First-principles data

1. orthorhombic Cs2PO3F (space group Pnma): DFT-r2SCAN electronic part of the relative permittivity (εel) 2.39, ε_ionic 4.18, RI 1.55, birefringence δ 0.028, normal-incidence reflectivity from ε∞ 0.046, electronic part of the polarisability (αel) 11.1 Å³ per formula unit
2. rhombohedral Ir2AgSn4 (space group R-3m), iridium-193 Mössbauer spectra: DFT-r2SCAN Ir Mössbauer isomer shift with respect to iridium metal -0.02 mm/s
3. monoclinic Lu2Hf2O7 (space group C2/m), conduction electrons: r2SCAN+SOC S at carrier concentration 1e+18 cm⁻³ and T = 600 K -486 μV/K, S at carrier concentration 1e+19 cm⁻³ and T = 600 K -291 μV/K, S at carrier concentration 1e+20 cm⁻³ and T = 600 K -118 μV/K
4. cubic BeS(110) with a cubic SrTiO3(110) overlayer: r2SCAN+rVV10 with HSE06 band edges valence-band edge of SrTiO3 above that of BeS -1.67 eV, conduction-band edge of SrTiO3 above that of BeS -2.42 eV
5. C2H6Hg2O6S2 (space group C2/c): rVV10 electron effective mass 0.61 m0
6. orthorhombic Ca2AuGa5 (space group Cmcm): DFT-r2SCAN reflectance dip wavelength 480 nm, R_min at the reflectivity dip 59 %
7. trigonal Y6MnSi2S14 (space group P3), T = 600 K: DFT-r2SCAN 3rd-order/2nd-order force ratio in percent for thermal displacements with classical statistics 23, four-phonon percentage of the total scattering rate of heat-carrying phonons 11, coherence contribution to lattice thermal conductivity in percent 31
8. La2TiPd3Sb4 (space group P-4m2): DFT-r2SCAN formation energy from the elements -0.89 eV atom⁻¹
9. Be4SO3 (space group Amm2): HLE16 relative permittivity εr (electronic contribution, averaged over directions) 3.377, polarization-averaged long-wavelength refractive index 1.838
10. rhombohedral SrZn(SO4)2 (space group R-3): r2SCAN shifted to the HSE06 gap direct absorption onset at α = 1 μm⁻¹ 8.20 eV, theoretical energy difference ΔE (absorption onset minus band gap) 0.80 eV, direct absorption onset at α = 10 μm⁻¹ 8.42 eV, α_direct at λ = 589 nm 0.00 per μm, ideal PCE at 0.5 μm absorber thickness (direct transitions only) 0.0 %
11. Cu3Nb2O8 (space group P-1), at 300 K: DFT-r2SCAN lattice thermal conductivity (kL) 3.6 W/m-K, phonon thermal conductivity of the isotopically pure crystal 3.6 W/m-K, κL at 100 nm grain size 2.9 W/m-K, lattice thermal diffusivity 1.5 mm²/s, heat capacity at constant volume (Cv) 2.41 MJ/(m³ K), anharmonic phonon line width in % of frequency (heat-capacity-weighted average) 3.3; vs experiment: thermal conductivity = 6.1 W/(m K) (polycrystal, 95% dense, 295 K, xenon flash)
12. orthorhombic HoWB4 (space group Pbam), T = 600 K: DFT-r2SCAN lattice thermal conductivity along the a axis 15 W/m-K, b-direction phonon thermal conductivity kph 13 W/m-K, lattice thermal conductivity κl in the c direction 18 W/m-K